Simulation summary

| compound | space group | case | method | remark | result | observed |
|---|---|---|---|---|---|---|
| Ge2SeS | #160 | valence-band holes | r²SCAN+SOC | The undoped crystal's own electrons and holes change the coefficient by 10 μV/K or more up to 10¹⁹ per cm³ at 600 K and up to 10²⁰ at 900 K, and the second set's often at heavier doping and lower temperature too. Those values, of which some even have their sign reversed, hang on the gap, and on giving electrons and holes the same relaxation time. r2SCAN usually makes a gap too narrow. HSE06 gives these bands a gap of 0.64 eV | maximum power factor per unit relaxation time (PF/τ) at room temperature 6.1 ×10¹⁰ W/(m K² s); maximum power factor per unit relaxation time (PF/τ) at 600 K 14 ×10¹⁰ W/(m K² s); maximum power factor per unit relaxation time (PF/τ) at 900 K 23 ×10¹⁰ W/(m K² s) | - |
| non-crystalline tin indium oxide (In/(Sn+In) = 0.28) | - | - | r²SCAN with HSE06's shift | a learned potential made the glass | RI at 633 nm 2.103 | - |
| HgMg3Te4 | #38 | - | PBEsol | - | lowest optical phonon frequency at Γ (imaginary shown as negative) 23.29 cm-1 | - |
| YAlO3 | Imma | - | vdW-DF3-opt1 | - | lowest optical phonon frequency at Γ (imaginary shown as negative) 114.6 cm-1 | - |
| BaAu2SnSb | I-4m2 | 119Sn Mössbauer spectrum | r²SCAN+rVV10 | - | Sn Mössbauer shift δ (w.r.t. CaSnO3 or SnO2) 2.47 mm/s; quadrupole splitting (QS) at the Sn site 1.64 mm/s; electric field gradient V_zz at Sn -19.8 ×10²¹ V/m²; η_Q(Sn) 0.00 | - |
| rhombohedral Sb2Te3 | - | - | r²SCAN+rVV10 | - | average self-force constant of Sb 65 N/m; average self-force constant of Te 66 N/m | - |
| K3Mg2SnCl9 | #164 | - | r²SCAN+rVV10 | - | ΔH_f -2.02 eV/atom | - |
| CaYAsS | #160 | - | r2SCAN | - | formation energy relative to the convex hull 86 meV atom⁻¹; crystal binding energy relative to isolated atoms 5.06 eV/atom; density 4.04 g/cc | - |
| BaAsN | #12 | - | r²SCAN+rVV10 | - | unscreened Drude ħω_p 1.60 eV; unscreened plasma energy (minimum over polarisation directions) 1.53 eV; ħω of the lowest plasmon 6.22 eV; solar absorptance of an opaque sample 74 %; fraction of daylight transmitted by a 10-nm-thick film 74 %; spectral extent of optical hyperbolicity 0.00 eV | - |
| HfCo5 | #65 | - | r2SCAN | - | density of states at the Fermi level with spin-orbit coupling 0.63 per eV per atom; cohesive energy including spin-orbit coupling 4.92 eV/atom | - |
| SrAgAu10 | Pmmm | - | r2SCAN | - | Sr 4d partial density of states at the Fermi level per eV per Sr atom 0.27; Ag 4d partial density of states at the Fermi level per eV per Ag atom 0.013; Au 5d partial density of states at the Fermi level per eV per Au atom 0.070 | - |
| WMnO4 | Cmcm | - | r2SCAN | not the ground state | highest spin magnetic moment among all atomic sites 4.322 Bohr magnetons | WMnO4 (wolframite, monoclinic P2/c): ordered moment = 4.5 μB (for Mn, 9 K, neutron diffraction) |
| Ba2MgZrS5 | #36 | - | r²SCAN and r²SCAN+rVV10 | - | highest polar LO phonon frequency 428 cm-1 | - |
| TlAg2CeBr6 | R3 | - | r²SCAN+U | - | magnetic moment per atom 0.10 μ_B/atom | - |
| Sc3IrAg2 | Cmmm | - | r²SCAN, with independent particles | - | film extinction coefficient at 248 nm 2.03; film refractive index at 248 nm 2.00 | - |
| Rb2LiVS4 | #70 | - | r²SCAN+rVV10 | - | average self-force constant of Rb 28 N/m; average self-force constant of Li 60 N/m; average self-force constant of V 418 N/m; average self-force constant of S 128 N/m | - |
| Sr2PtGeN | #11 | - | r2SCAN | - | elastic constant C11 94.8 GPa; elastic constant C12 67.3 GPa; elastic constant C13 38.4 GPa; elastic constant C22 77.2 GPa; elastic constant C23 27.9 GPa; elastic constant C33 84.1 GPa | - |
| OsOF3 | #19 | - | r2SCAN | - | bulk modulus B 47 GPa | - |
| Cu3WO6 | #205 | temperature: 300 | Boltzmann equation in r²SCAN+U | without scattering by spins | κ_l,avg at room temperature from r²SCAN+U 1.57 W m-1 K-1; minimum over directions of the lattice thermal conductivity κ_l at room temperature from Boltzmann transport using r2SCAN with a Hubbard U correction 1.57 W m-1 K-1; ratio of maximum to minimum directional lattice thermal conductivity at room temperature from the Boltzmann transport equation with r2SCAN+U 1.00 | - |
| NiFe2I6Br2 | P-3 | - | r²SCAN+U+rVV10 | - | magnetic moment per atom 0.73 μ_B/atom | - |
| Sr2BiScO6 | #14 | - | AMSET without the carriers' screening of phonons (r²SCAN's bands fitted to HSE06's, with spin-orbit coupling) | - | μ_e (AMSET, 300 K) 35 cm²/(V s); peak n-type thermoelectric power factor S²σ at room temperature from AMSET 2.8 μW/(cm K²); thermoelectric power from AMSET for 10¹⁹ electrons/cm³ at room temperature -242 μV/K; ZT at optimal n-type doping (T = 300 K, assumed κ_L) 0.08; electron drift mobility along the second-best axis at room temperature from AMSET 36 cm²/(V s); polar optical phonon scattering rate of electrons in the pure crystal at room temperature 73.5 per ps | - |
| Ti2Pd2Au2InAl | #115 | - | r2SCAN | - | first-neighbor distance r(Pd–Al) 2.67 Å; first-neighbor distance r(Ti–Pd) 2.67 Å; first-neighbor distance r(Ti–Au) 2.72 Å; first-neighbor distance r(Au–In) 2.84 Å | - |
| Ba2Pt6AlGe | #12 | - | r2SCAN | - | unscreened Drude ħω_p 2.89 eV; unscreened plasma energy (minimum over polarisation directions) 2.06 eV; ħω of the lowest plasmon 11.55 eV; solar absorptance of an opaque sample 47 %; fraction of daylight transmitted by a 10-nm-thick film 23 %; spectral extent of optical hyperbolicity 0.00 eV | - |
| Sc2Se2S | #12 | - | r2SCAN | - | constant-volume specific heat capacity at 298 K 0.413 J/g·K | - |
| BaS2 | #15 | - | r2SCAN | - | ΔH_f -1.67 eV/atom | - |
| KMgBi | #129 | valence-band holes | r²SCAN+SOC | The undoped crystal's own electrons and holes change the coefficient by 10 μV/K or more up to 10¹⁸ per cm³ at 600 K and up to 10¹⁹ at 900 K, and the second set's often at heavier doping and lower temperature too. Those values, of which some even have their sign reversed, hang on the gap, and on giving electrons and holes the same relaxation time. r2SCAN usually makes a gap too narrow. HSE06 gives these bands a gap of 0.46 eV | S (600 K, doping 1e+18 cm⁻³) 475 μV/K; S (600 K, doping 1e+19 cm⁻³) 322 μV/K; S (600 K, doping 1e+20 cm⁻³) 137 μV/K; S (600 K, doping 1e+21 cm⁻³) 60 μV/K | - |
| YAgSeS | P21 | - | r2SCAN | - | highest thickness-shear piezoelectric coupling K² 0.8 %; maximum effective transverse piezoelectric coefficient e_31,f 0.38 C m⁻²; largest piezoelectric energy harvesting (PEH) figure of merit 0.98 GPa | - |
| La2NiCoO6 | #148 | - | r²SCAN+U | - | rms displacement of La along c at 298 K 0.071 Å; root-mean-square displacement of lanthanum perpendicular to the c axis at 298 K 0.072 Å; rms displacement of Ni along c at 298 K 0.059 Å; root-mean-square displacement of nickel perpendicular to the c axis at 298 K 0.061 Å; rms displacement of Co along c at 298 K 0.054 Å; root-mean-square displacement of cobalt perpendicular to the c axis at 298 K 0.054 Å | - |
| AgBi3 | Pm | - | r²SCAN+rVV10 | - | density 9.88 g/cc; decomposition energy (negative if stable) 19 meV atom⁻¹; crystal binding energy relative to isolated atoms 2.68 eV/atom; density of states at the Fermi energy 0.17 per eV per atom | - |
| TiCuSn | #186 | recoil-free γ-ray resonance absorption by tin-119 | r2SCAN | - | Sn Mössbauer shift δ (w.r.t. CaSnO3 or SnO2) 1.53 mm/s; quadrupole splitting (QS) at the Sn site -0.71 mm/s; electric field gradient V_zz at Sn 8.51 ×10²¹ V/m²; η_Q(Sn) 0.02 | - |
| La4GeTe3 | #139 | - | r²SCAN+rVV10 | - | average interband dielectric loss factor ε″ over the 800–2500 nm band 4.9 | - |
| RbAlO2 | #227 | (110)-oriented surface | r2SCAN | - | surface energy 1.15 J/m² | - |